Task: estimate the rVV10 result for LiYCl₄ [C2/m].
Answer: volume per atom 24.8 Å³ per atom

Q: What does r²SCAN with spin–orbit coupling give for p-type conduction in LaZr₃F₁₅ [R3m] (remark: The holes are so heavy that they may hop rather than move in bands, which the calculation assumes)?
A: The peak thermoelectric power factor per relaxation time at 300 K is 2.7 ×10¹⁰ W/(m K² s), the peak thermoelectric power factor per relaxation time at 600 K is 2.8 ×10¹⁰ W/(m K² s) and the peak thermoelectric power factor per relaxation time at 900 K is 2.8 ×10¹⁰ W/(m K² s).

Q: What does r²SCAN give for Au at the Ni position (site 1 of 3) in Ni₇Sn [P-6m2] (1 in 21)?
A: The near-Fermi-level density of states (DOS, window half-width ≈ 0.4 eV) is 1.058 states/eV per atom, the electron spin polarization in an energy window around E_F is -60.54 %, the net magnetic moment of the simulation cell (spin only) is 9.934 μ_B and the highest spin moment of any atom is 0.855 μ_B.

Q: What does r²SCAN with HSE06 band edges give for Cl at the O position in Li₃SbO₄ (lithium orthoantimonate) [P2/c] (site 4g at 0.26 0.14 0.02, in the growth that favours it most)?
A: The E_f(q = +1, E_F = E_VBM) is -1.21 eV and the E_f(q = -1, E_F = E_VBM) is 7.31 eV.

Q: What does r²SCANh give for Na₂Zn₄W₄SiO₁₆F₆ [C2/m] (no spin)?
A: The calculated direct band gap is 4.54 eV and the density ρ is 6.32 g/cc.

Q: What does r²SCAN give for LaGaAl₂ [Cmcm]?
A: The lightness in the CIE L*a*b* color space is 84, the colour parameter a* is 1, the b* value is 2 and the C* is 2.

Task: estimate the r²SCAN+rVV10 result for AgMgIn₂Te₄ [Fmm2].
Answer: daylight transmittance of a 10 nm film 62 %, hyperbolic spectral bandwidth Δ(ħω) 0.96 eV and avg. Im ε_inter for λ from 800 to 2500 nm 0.11

Task: estimate the r²SCAN result for Zn₃ScGaO₆ [R3m] (at 300 K).
Answer: median v_g (heat carriers, lowest-κ direction) 2.5 km/s and median lifetime of phonons carrying heat along the worst-conducting direction 58 ps

Q: What does MACE-MPA-0 (machine-learned potential) give for Sc2MnAgC [P4/mmm] (+1.5% uniaxial strain along [001])?
A: The volume per atom is 16.0 Å³ per atom.

Task: estimate the HSE06 result for C at the O position in P₄ON₆ [Pnnm].
Answer: charge-state transition level (+/0) referenced to the VBM 0.48 eV, donor ionization energy (+/0) 5.54 eV, acceptor ionization energy (0/-) 2.78 eV, charge-state transition level (0/-) under the CBM 3.24 eV, charge-state transition level (-/2-) referenced to the VBM 4.04 eV and charge-state transition level (-/2-) under the CBM 1.98 eV

Q: What does LDA give for BePb3Te3S [R3m] (on the lattice of BeHg3Te3S)?
A: The near-Fermi-level density of states (DOS, window half-width ≈ 0.2 eV) is 0.351 states/eV per atom.

Task: estimate the r²SCAN with HSE06 band edges result for Co on Mg's site in Mg2Zn3SeS4 [I-4m2] (in the growth that favours it most) (remark: further charges may be stable).
Answer: E_f(q = +2, E_F = E_VBM) 0.58 eV, E_f(q = +1, E_F = E_VBM) -0.34 eV, E_f(q = 0, E_F = E_VBM) 0.07 eV and E_f(q = -1, E_F = E_VBM) 3.11 eV

Task: estimate the HSE06 result for Na₂SiSeO₆ [R3].
Answer: volume per atom 10.5 Å³ per atom

Task: estimate the r²SCAN+U result for BaMo₂(PO₄)₃ [R-3c].
Answer: volume per atom 14.3 Å³ per atom
Experiment gives BaMo2(PO4)3 (R-3c) a volume of 13.52 Å³/atom (diffraction).

Q: What does r²SCAN give for β-zinc diphosphide [P2₁/c] (at 600 K)?
A: The lattice thermal conductivity κ_L is 8.4 W/(m·K), the κ_L (isotopically pure) is 8.5 W/(m·K), the lattice thermal conductivity κ_L for 100 nm grains is 3.6 W/(m·K), the thermal diffusivity α (lattice only) is 4.2 mm²/s, the ρc_v is 2.02 MJ/(m³ K) and the heat-capacity-weighted anharmonic phonon linewidth as a percentage of frequency is 2.0.

Task: estimate the r²SCAN+rVV10 result for Sr₆AsP₂I₃ [C2/m].
Answer: 5p orbital population per I atom (occupied states) 5.7 and normalized first moment of the occupied I 5p projected density of states about the VBM -3.65 eV

Q: What does r²SCAN+U give for CaCrB₃O₇ [Cmme] (at 600 K)?
A: The 50% thermal conductivity accumulation frequency at 100 nm grain size is 191 cm^-1 and the 90% thermal conductivity accumulation frequency at 100 nm grain size is 682 cm^-1.

Task: estimate the r²SCAN with spin–orbit coupling result for p-type conduction in Na₂CdSn [P6₃/mmc] (remark: The undoped crystal's own electrons and holes change the coefficient by 10 μV/K or more up to 10²⁰ per cm³ at 300 K, up to 10²⁰ at 600 K and up to 10²⁰ at 900 K, and the second set's often at heavier doping and lower temperature too. Those values, of which some even have their sign reversed, hang on the overlap, and on giving electrons and holes the same relaxation time. r2SCAN can close a real gap).
Answer: peak thermoelectric power factor per relaxation time at 300 K 7.4 ×10¹⁰ W/(m K² s), peak thermoelectric power factor per relaxation time at 600 K 20 ×10¹⁰ W/(m K² s) and peak thermoelectric power factor per relaxation time at 900 K 34 ×10¹⁰ W/(m K² s)

Q: What does r²SCAN with spin–orbit coupling give for holes in SrZnSbF [P4/nmm] (remark: The undoped crystal's own electrons and holes change the coefficient by 10 μV/K or more up to 10¹⁹ per cm³ at 300 K, up to 10²⁰ at 600 K and up to 10²⁰ at 900 K, and the second set's often at heavier doping and lower temperature too. Those values, of which some even have their sign reversed, hang on the gap, and on giving electrons and holes the same relaxation time. r2SCAN usually makes a gap too narrow. HSE06 gives these bands a gap of 0.35 eV)?
A: The Seebeck coefficient at 900 K and a carrier concentration of 1e+18 cm⁻³ is -16 μV/K, the Seebeck coefficient at 900 K and a carrier concentration of 1e+19 cm⁻³ is -5 μV/K, the Seebeck coefficient at 900 K and a carrier concentration of 1e+20 cm⁻³ is 91 μV/K and the Seebeck coefficient at 900 K and a carrier concentration of 1e+21 cm⁻³ is 106 μV/K.

Q: What does HSE06 give for a random alloy of Ge0.933Mg0.067Te [R3m]?
A: The conduction band edge near k = (0.37, 0, 0.44) relative to the VBM is 1.14 eV and the E_c(k) − E_VBM at zone-boundary k = (0, 0, 1.5) is 1.20 eV.

Q: What does r²SCAN+rVV10 give for LiMoS₂ [P-1]?
A: The density ρ is 4.55 g/cc, the E_hull (compound itself excluded from the hull) is 1 meV per atom and the cohesive energy (E_coh) is 4.59 eV/atom.

Task: estimate the r²SCAN result for Sr2AlGe2 [C2/m].
Answer: C44 37.6 GPa, C55 27.8 GPa, C66 28.6 GPa, C15 -3.4 GPa, C25 0.5 GPa and C35 -23.6 GPa

Q: What does r²SCAN with HSE06 band edges give for Al at the Zr position in Ca₂ZrTiSi₂O₁₀ [P-1] (in the growth that favours it most)?
A: The E_f(q = +1, E_F = E_VBM) is 0.86 eV, the E_f(q = 0, E_F = E_VBM) is 1.84 eV and the E_f(q = -1, E_F = E_VBM) is 3.21 eV.

Task: estimate the r²SCAN+rVV10 result for Cmc21 WP2(021) on R-3 MgPSe3(0001) (remark: this method failed a lab check: work of separation).
Answer: work of separation W_sep 0.283 J/m2